Computed values

PBEsol predicts that Ru2CoSb (Fm-3m) (ε_biax = +3% in the (111) plane, all other strains zero) has a density of states within about 0.2 eV of the Fermi energy of 1.080 states/eV per atom, a Fermi-surface average of v_F of 2.045 10⁵ m/s, a spin polarization near the Fermi level of -46.58 %, a maximum local spin moment of 1.858 μB, an E_MAE (easy axis > 0) of -0.021 meV per atom and an E_MCA/V (easy axis positive) of -0.227 MJ/m³.

PBEsol gives GaFeRbF6 (P312) (applied [0001]–[1-100] shear of +1.2%) a magnetic moment per atom of 0.44 μB per atom.

r²SCAN predicts that Au4Mg4Ba5 (I4/m) has a real relative permittivity (n² − k²) at 633 nm of -8.6 and an imaginary relative permittivity (2nk) at 633 nm of 12.

r²SCAN predicts that an isolated In solute atom in Re3As7 (Im-3m) (remark: it replaces As) has a solution energy referenced to the solute chemical potential at saturation of 0.01 eV and a volume change of 1.8 Å³ per solute atom.

r2SCAN+rVV10 gives LaTl5Br8 (I-4) an average Bader volume per Tl atom of 30.7 Å^3, an average Bader volume per La atom of 21.4 Å^3 and an average Bader volume per Br atom of 34.5 Å^3.

r²SCAN gives CrTiLiNaSe4 (P2/m) (superlattice, 1/1 stacking) a mean Na–neighbor distance (6 nearest neighbors) of 2.877 Å and a mean Li–neighbor distance (6 nearest neighbors) of 2.815 Å.

LDA predicts that CrLaO3 (R-3c) (remark: doubtful: it includes the strain energy of another functional's geometry) has an E_f of -3.08 eV per atom. As measured, CrLaO3 (Pnma) has a formation enthalpy of -1536 kJ/mol (298.15 K, from solid-state cell emf measured at 875-1175 K).

HSE06 predicts that GaIn3PAs3 (P3m1) has a calculated band gap of 0.58 eV.

r²SCAN predicts that the (20-21) surface of Hf3AlN2 (P63/mmc) has a surface formation energy of 1.93 J/m².

r²SCAN gives Ni4Th3Si4 (Immm) a ħω_p (intraband, unscreened) of 3.18 eV, a smallest principal value of unscreened ħω_p of 2.95 eV, a lowest volume plasmon energy E_p of 15.82 eV, a solar absorptance of an opaque sample of 47 %, a luminous transmittance of a 10 nm thick film of 27 % and a width of the hyperbolic region of 0.00 eV.

HSE06 predicts that the point defect V_Se in In4CdP4Se (R3m) has an ε(2+/0) − E_v of 0.51 eV and an E_c − ε(2+/0) of 0.74 eV.

r²SCAN predicts that Hf4BiEu3O14 (R-3m) has an average Bader charge of Eu of 2.11 e, an average Bader charge of Bi of 2.02 e, an average Bader charge of Hf of 2.72 e and an average Bader charge of O of -1.37 e.

r²SCAN gives In3PtIrTi3 (P-6) a DOS at E_F of 0.49 per eV per atom.

r²SCAN gives the (110) surface of C (Fd-3m) (half a layer of C termination above C, from the bulk band edges) a conduction band minimum below the vacuum level of 1.32 eV. Measurements on it find a surface electron affinity of 0.6 eV (diamond, single crystal, (110) face, clean surface, UPS).

r2SCAN+rVV10 predicts that CdCs3I5 (Pnma) has an average Bader charge of Cs of 0.83 e, an average Bader charge of Cd of 0.79 e and an average Bader charge of I of -0.65 e.

r²SCAN gives AuLi3S2 (Ibam) (T = 300 K) a lattice thermal conductivity of 3.2 W/(m K), a k_L (no isotope scattering) of 3.2 W/(m K), a lattice thermal conductivity including grain-boundary scattering (100 nm grains) of 2.0 W/(m K), a lattice thermal diffusivity α_L of 1.5 mm²/s, an isochoric heat capacity per unit volume of 2.14 MJ/(m³ K) and a heat-capacity-weighted anharmonic phonon linewidth as a percentage of frequency of 3.5.

r²SCAN predicts that Sr7Ba5 (C2/m) has an energy of cohesion of 1.88 eV per atom and a theoretical density of 3.03 g/cc.

r2SCAN+U predicts that AmFe2CaO6 (P21) has an energy separation to the next valence band of the same spin of 0.06 eV.

r²SCAN gives PdTiLa2As2O2 (P-4m2) a Pd 4d electron count per atom (filled states) of 9.3, a centroid of the occupied Pd 4d PDOS (E_VBM = 0) of -3.35 eV, an As 4s electron count per atom (filled states) of 1.6, a centroid of the occupied As 4s PDOS (E_VBM = 0) of -11.24 eV, an As 4p electron count per atom (filled states) of 3.9 and a centroid of the occupied As 4p PDOS (E_VBM = 0) of -3.13 eV.

r2SCAN+rVV10 gives hexagonal La(0001)/NaHF2(01-12) a minimum atom–atom distance between film and substrate of 2.55 Å and an interfacial dipole of 1.47 eV.

r²SCAN gives InPt2Sr2 (C2/c) a stiffness matrix element C46 of 2.4 GPa.

r²SCAN predicts that MoTaLa2N5 (P21) has a La 5d electron count per atom (filled states) of 1.4, a barycentre of the filled part of the La 5d band referenced to the Fermi energy of -4.09 eV, a La 4f electron count per atom (filled states) of 0.2, a barycentre of the filled part of the La 4f band referenced to the Fermi energy of -3.05 eV, a Ta 5d electron count per atom (filled states) of 2.8 and a barycentre of the filled part of the Ta 5d band referenced to the Fermi energy of -4.60 eV.

r2SCANh predicts that K2SO4 (Pnma) has a calculated band gap of 7.22 eV.

r2SCAN+rVV10 predicts that Pt(001) on an antifluorite-structured Li2O(111) substrate (remark: this method failed a lab check: a work of adhesion's change between two substrates) has a W_sep of 1.09 J/m², an adhesion energy W_ad (capped at twice the metal's surface energy) of 1.09 J/m² and a Young contact angle θ_Y of 124 degrees.